Task: estimate the PET-MAD-S 1.6 (machine-learned potential) result for CsO (Immm) (biaxial ε$_{∥}$ = +1.2%, (001) plane).
Answer: volume 26.7 Å³/atom
In the lab, unstrained CsO (Immm) shows a volume of 26.11 Å³/atom (diffraction).